First-principles data

Formula, Symmetry, Case, Functional, Lattice thermal conductivity κl parallel to c at T = 300 K from Boltzmann transport calculations with the PBEsol functional [W m⁻¹ K⁻¹], experiment
β-Si3N4, P63/m, temperature: 300, PBEsol, 251.11, "thermal conductivity 180 W/(m K) (along c, 300 K)"